Computed values

At the MACE-MPA-0 (machine-learned potential) level, NiAs-type titanium arsenide (+4.5% shear strain between [11-20] and [1-100]) shows a strain-induced change in total energy of 8.151 meV per atom and a τ of 3.128 GPa.
According to HSE06, Ba4AgInI2 (space group P2/m) has a calculated band gap E_g of 0.00 eV.
According to r²SCAN, AgMgInF6 (space group P42nm, tetragonal) has an effective mass of electrons of 0.53 m_0.
At the r2SCAN+U level, Mn3Cr3Nb2O16 (space group P1, triclinic) shows a hydrostatic pressure coefficient of the energy gap of -17.2 meV/GPa, a calculated hydrostatic deformation potential of the gap (dE_g/dlnV) of 2.24 eV, a calculated direct band gap deformation potential ∂E_g,dir/∂ln V of 2.46 eV, a d ln M/d ln V of 0.44 and a modulus of hydrostatic compression of 131 GPa.
Measurements on unstrained YTaN2O (alloy, Pnma) find a band gap of 2.1 eV (diffuse reflectance). At the AM05 level, YTaN2O (space group Pmc21, orthorhombic) (on the lattice of LaTaN2O) shows a calculated band gap E_g of 1.37 eV.
According to MACE-MPA-0 (machine-learned potential), Nb2Ru3Co (space group R-3m, rhombohedral) has a Voigt–Reuss–Hill shear modulus of 51.74 GPa, a VRH-averaged elastic modulus E of 144.6 GPa, a c11 of 325.4 GPa, a c12 of 217.3 GPa, a c13 of 181.7 GPa and a c33 of 306.8 GPa.
According to r²SCAN, K2PtS2 (space group Immm, orthorhombic) (at 300 K) has a lattice contribution to the thermal conductivity parallel to a of 8.0 W m⁻¹ K⁻¹, a LTC along the b-axis of 1.8 W m⁻¹ K⁻¹ and a c-axis lattice thermal conductivity of 1.8 W m⁻¹ K⁻¹.
According to r2SCAN+rVV10, Sc2PuBr6 (space group C2/m) has a ΔE_f of -1.78 eV per atom.
According to r2SCAN+rVV10 with HSE06 band edges, R-3m Bi2Te2S(0001) on C2/c BiVO4(010) has a ΔE_v (film relative to the substrate) of 2.25 eV and a ΔE_c (film relative to the substrate) of -0.660 eV.
According to r2SCAN+rVV10, zinc azide (Zn(N3)2) (space group P21/c, monoclinic) has a shear elastic modulus of 12.4 GPa, an E of 32.5 GPa, a Poisson ratio of 0.31, a D_calc of 2.66 g/cm^3, a modulus of hydrostatic compression of 27.5 GPa and an elastic anisotropy index Aᵁ of 1.2.
At the r2SCAN+rVV10 level, AgZn2Cl5 (space group Cmcm, orthorhombic) shows a 4d-projected electron count per Ag site in the occupied bands of 9.9, a mean energy of the filled silver 4d states measured from the valence band edge of -1.40 eV, a 3d-projected electron count per Zn site in the occupied bands of 10, a mean energy of the filled zinc 3d states measured from the valence band edge of -5.62 eV, a 3p-projected electron count per Cl site in the occupied bands of 5.6 and a mean energy of the filled chlorine 3p states measured from the valence band edge of -2.24 eV.
According to r²SCAN, Ba2Pd6CuSb (space group C2/m, monoclinic) has a volume of 22.5 Å3/atom.
At the r²SCAN level, In3Sn (space group P4/mmm, tetragonal) shows a plasma energy of 9.73 eV, a v_F,rms of 14.6 ×10⁵ m/s, an electrical resistivity times electron MFP of 7.86 ×10⁻¹⁶ Ω m², a ħω_p,min of 9.55 eV, a largest principal plasma frequency of 9.81 eV and a resistivity–mean free path product along the best axis of 7.69 ×10⁻¹⁶ Ω m².
In the lab, Co2Te3O8 (C2/c) shows a bulk modulus of 40 GPa (powder, synchrotron X-ray diffraction in neon). According to r²SCAN, Co2Te3O8 (space group C2/c, monoclinic) has an incompressibility of 54 GPa.
According to r²SCAN, Cu at infinite dilution in orthorhombic nickel germanide (remark: it replaces Ni) has a solution energy referenced to the solute chemical potential at saturation of 0.45 eV and a volume change of 2.7 Å³ per solute atom.
At the r2SCAN+rVV10 level, Tl3BiS3 (space group P21/m) shows an average QTAIM charge of Tl of 0.52 e, an average QTAIM charge of Bi of 1.36 e and an average QTAIM charge of S of -0.98 e.
At the r2SCAN+U level, MgWF6 (space group R-3, rhombohedral) shows a K/G of 1.29, a P-wave velocity V_P of 2.97 km/s, a transverse wave speed c_T of 1.83 km/s, a mean acoustic wave velocity of 2.02 km/s, a Debye temperature of 253 K and a κ_ph,min of 0.65 W m⁻¹ K⁻¹.
At the r2SCAN+rVV10 level, thallium pertechnetate (TlTcO4) (space group I41/a, tetragonal) shows a ΔE_f of -1.47 eV per atom.
According to r²SCAN, Pd7Ga2Sn (space group I4/mmm) has a V_zz(Ga) of -0.42 ×10²¹ V/m², a Ga quadrupolar asymmetry parameter η_Q of 0.00, a magnitude of the Ga quadrupole coupling constant of 1.74 MHz, a Ga NQR frequency ν_NQR (highest line) of 0.871 MHz, a V_zz(Sn) of -3.23 ×10²¹ V/m² and a Sn quadrupolar asymmetry parameter η_Q of 0.00.
In experiments on Ta2O5 (phase not stated), the band gap is 4.2 eV (300 K). At the r2SCAN-L level, tantalum pentoxide (Ta2O5) (space group Pmmn, orthorhombic) shows a calculated maximum bandgap in the neighbourhood of the Fermi energy of 2.580 eV and a calculated HOMO-LUMO gap of 2.580 eV.
According to r2SCAN+rVV10, NaLaIn2Br6 (space group R3, rhombohedral) has an energy separation ΔE to the next valence band of 0.02 eV.
At the r²SCAN level, Ca2Zn2Ga3 (space group C2/m, monoclinic) shows a partial DOS of Ca 3d states at E_F per eV and Ca atom of 0.49, a partial DOS of Zn 3d states at E_F per eV and Zn atom of 0.012, a partial DOS of Ga 4s states at E_F per eV and Ga atom of 0.050 and a partial DOS of Ga 4p states at E_F per eV and Ga atom of 0.42.
At the HSE06 + spin-orbit coupling level, YPdAs (space group Pnma) shows an undoped electrical conductivity over relaxation time along the a axis at 300 K of 0.71 ×10¹⁸ per Ω m s, an undoped electrical conductivity over relaxation time along the a axis at 600 K of 2.0 ×10¹⁸ per Ω m s, an undoped electrical conductivity over relaxation time along the a axis at 900 K of 3.6 ×10¹⁸ per Ω m s, an undoped electrical conductivity over relaxation time along the b axis at 300 K of 5.0 ×10¹⁸ per Ω m s, an undoped electrical conductivity over relaxation time along the b axis at 600 K of 13 ×10¹⁸ per Ω m s and an undoped electrical conductivity over relaxation time along the b axis at 900 K of 21 ×10¹⁸ per Ω m s.
According to r²SCAN, a (102) slab of MnFe (space group P4/nmm, tetragonal) has a surface energy of 2.16 J m⁻².
According to r2SCAN+rVV10, glassy Si0.9B0.1O1.807N0.095 (remark: a learned potential made the glass) has a material density of 2.294 g/cm^3, an E of 77.7 GPa, an average coordination number of the cations of 3.89, an average bond length d_avg of 1.610 Å and a ΔE_form of -2.81 eV per atom.
According to r2SCAN+rVV10, FeMo2O8(O2) (space group P-1, triclinic) has a second-order elastic constant C24 of 2.2 GPa, a second-order elastic constant C25 of 0.6 GPa, a second-order elastic constant C26 of 5.6 GPa, a second-order elastic constant C34 of 9.0 GPa, a second-order elastic constant C35 of -2.7 GPa and a second-order elastic constant C36 of 4.1 GPa.
According to r²SCAN, RaMg2OsH8 (space group P42/mmc, tetragonal) has an E_above_hull of 0.0 meV per atom, a crystal binding energy relative to isolated atoms of 3.12 eV per atom, a D_calc of 5.69 g/cm^3 and an E_form (SOC) of -0.477 eV per atom.
At the MEAM (force field) level, MnNi5Fe2 (space group I4/mmm, tetragonal) (-2% biaxial strain in the (001) plane) shows a volume of 11.1 Å3/atom.
In experiments on MgGeO3 (phase not stated), the refractive index is 1.755 (at 589 nm, middle principal value). At the r²SCAN level, post-perovskite magnesium metagermanate shows an orientationally averaged electronic relative permittivity ε_r,∞ of 3.648 and an isotropically averaged refractive index n(λ → ∞) of 1.910.
At the r²SCAN level, KPrP4O12 (space group P21, monoclinic) (remark: 4f levels left out) shows a hydrostatic pressure coefficient of the energy gap of 70.5 meV/GPa, a calculated hydrostatic deformation potential of the gap (dE_g/dlnV) of -3.24 eV, a calculated direct band gap deformation potential ∂E_g,dir/∂ln V of -3.01 eV and a modulus of hydrostatic compression of 46.0 GPa.
According to r²SCAN, Sr3Al2In4 (space group C2/m, monoclinic) has a DOS within ~0.2 eV of E_F of 0.354 states/eV per atom.
According to r2SCAN with HSE06 band edges, a Mg vacancy defect (Vac_Mg) in magnesium sulfate (MgSO4) (space group Pnma, orthorhombic) (in the growth that favours it most) has an E_f(q = +2, E_F = E_VBM) of 3.18 eV, an E_f(q = +1, E_F = E_VBM) of 3.49 eV, an E_f(q = -1, E_F = E_VBM) of 4.43 eV and an E_f(q = -2, E_F = E_VBM) of 7.15 eV.